B3P2Sb (I-4m2, No. 119) by PET-OMat-S (machine-learned potential) => mean κ_lat (T = 300 K) 143.9 W m-1 K-1, κL (⊥ c, 300 K) 175.5 W m-1 K-1, mean phonon thermal conductivity κph at room temperature, excluding phonon-isotope scattering 167.7 W m-1 K-1
FeSbSe (P21/c) by r2SCAN => clamped-ion dielectric permittivity ε(∞) 23.68, minimum optical vibrational frequency 98 cm-1, wavenumber of the highest vibrational mode at the Brillouin zone center with TO–LO splitting 348 cm-1, largest principal refractive index 4.92, mean Born effective charge Z* of antimony 3.58 e
zinc-blende BP (F-43m), +2.25% shear strain between [110] and [001] by PBEsol => ⟨dNN⟩ 1.945 Å, shortest center-to-vertex distance in the B coordination polyhedron 1.945 Å, d_max from B to its first coordination shell 1.971 Å
NbHfN2 (P4/mmm, No. 123) by LDA => single-crystal elastic constant C33 703.8 GPa, single-crystal elastic constant C44 115.8 GPa, VRH Poisson's ratio 0.286, vL (polycrystal) 6.865 km/s, polycrystalline transverse sound velocity 3.756 km/s, Debye temperature derived from elastic moduli 565.4 K
AlB2-type YB2 (P6/mmm) by PET-OMAD-S (machine-learned potential) => V/N 11.8 Å³ per atom [experiment: volume = 12.12 Å³/atom (diffraction)]
TaSeS (R3m) by LDA => total magnetic moment per atom 0.00 μB per atom
Cr2SiB2 (Pmmn) by r2SCAN => modulus of rigidity 188 GPa, E 446 GPa
ordered Bi2Te0.5Se2.5 (Pm, No. 6) by HSE06 => theoretical band gap Eg 0.63 eV
ZnNi2Y (Fm-3m, No. 225) by r2SCAN => V/N 15.2 Å³ per atom
MgLi2Br4 (Pmn21, No. 31) by r2SCAN, at 300 K with vibrations => V(300 K) from r2SCAN with phonon contributions 29.72 Å³ per atom
LiKTe (P4/nmm, No. 129) by r2SCAN+rVV10 => theoretical band gap Eg 3.09 eV
Al3Pt2 (P-3m1, No. 164), (0001) plane strained biaxially by +1.5% by PBEsol => out-of-plane strain normal to (0001) -0.902 %
NbS2Cl2 (C2/m) by Boltzmann equation in r2SCAN+D4 => isotropic average of the lattice thermal conductivity tensor at room temperature (Boltzmann transport, r2SCAN meta-GGA) 6.85 W m-1 K-1, minimum over directions of the lattice thermal conductivity κl at room temperature from r2SCAN Boltzmann transport 0.83 W m-1 K-1, Wigner coherence term as a fraction of the total lattice thermal conductivity at room temperature (r2SCAN, Boltzmann transport) 2 %
pyrite-type PdSe2, substitutional gold impurity at the palladium site, 1 in every 8 substituted by r2SCAN => substitution energy E_sub 1.03 eV
GaGe2Te (R3m, No. 160) by r2SCAN+D4 => m*_DOS,e 0.36 mₑ, smallest splitting between the lowest and next conduction bands near the conduction band minimum 0.36 eV, electron effective mass in the lightest direction 0.08 mₑ, effective electron mass mn* in the direction of largest mass 22.81 mₑ, energy separation to the next conduction band at the CBM 0.75 eV, hole DOS mass 0.49 mₑ
GaInBP3 (P3m1) by PBEsol => frequency of the lowest Γ-point optical mode (negative values denote imaginary frequencies) 55.68 cm-1, mean κ_lat (T = 300 K) 9.158 W m-1 K-1, κL (⊥ c, 300 K) 9.274 W m-1 K-1, c-axis κ_lat at room temperature 8.926 W m-1 K-1, mean phonon thermal conductivity κph at room temperature, excluding phonon-isotope scattering 9.271 W m-1 K-1
NiKF4 (Pbam, No. 55) by r2SCAN+rVV10 (remark: the magnetic order is undecided) => total magnetic moment per atom 0.17 μB per atom
Ni2Lu5Sb (I4/mcm, No. 140) by r2SCAN => enthalpy of formation -0.56 eV atom⁻¹
ordered In0.5Ga0.5S0.5Se0.5, 2D sheet, two monolayers stacked with a 180° twist, selenium above indium by PBE+D3(BJ) => adhesion energy between the two layers 0.287 J/m2
InLiP2Se6 (P-31c, No. 163) by HSE06 => theoretical direct band gap 2.20 eV
MgLaSbO (P4/nmm, No. 129) by r2SCAN => V/N 22.9 Å³ per atom
Heusler Ga2IrLi, under 6 GPa pressure by LDA => DOS within ~0.2 eV of EF 0.356 states/eV per atom, average band velocity magnitude at EF 8.572 10⁵ m/s
HfYF7 (P21, No. 4) by DD-r2SCANH with spin-orbit coupling => DD-r²SCANH direct–fundamental gap difference Eg,dir − Eg 0.02 eV
alpha-GeSe, 2D sheet, 3L by rev-vdW-DF2 => cleaving energy 0.51 J/m2
PbAg3 (Pm-3m, No. 221) by EAM (force field) => GH 17.36 GPa, isotropic Young's modulus in the Voigt–Reuss–Hill (VRH) scheme 48.47 GPa, highest phonon frequency at q = 0 for the cell used in the calculation 130.2 cm-1, mixing enthalpy (reference states: Pb and Ag, both in space group Fm-3m) 53.83 meV/atom, VRH Poisson's ratio 0.396, vL (polycrystal) 3.046 km/s
AlCrO7As (P-1, No. 2), spin-paired calculation by r2SCAN => density 3.59 g/cm3, atomisation energy per atom 4.95 eV atom⁻¹
CrFeO3 (R-3, No. 148) by r2SCAN+rVV10 => maximum local magnetic moment 3.76 μB, μ_0M_s 0.48 T, energy advantage of parallel spin alignment over the best alternative arrangement -216 meV per magnetic atom
Sc2BAlN4 (R3m, No. 160) by PBEsol => theoretical band gap Eg 0.00 eV
Rh7Ca4As6 (Im-3m, No. 229) by r2SCAN => density 7.61 g/cm3, atomisation energy per atom 4.66 eV atom⁻¹, total density of states (TDOS) at EF 0.378 per eV per atom
cubic TiC, (001) plane strained biaxially by -0.8% by PBEsol => bulk resistivity at room temperature 11.8 uOhm cm [experiment: unstrained TiC (NaCl type, Fm-3m): resistivity = 50 μΩ cm]
ordered CuGa0.5Al0.5S2 (P-42c, No. 112) by r2SCAN => density 3.96 g/cm3, decomposition energy (negative if stable) 7 meV/atom, atomisation energy per atom 4.09 eV atom⁻¹
GaAlCdS4 (I-4, No. 82) by PET-OMAD-S (machine-learned potential) => B0 41 GPa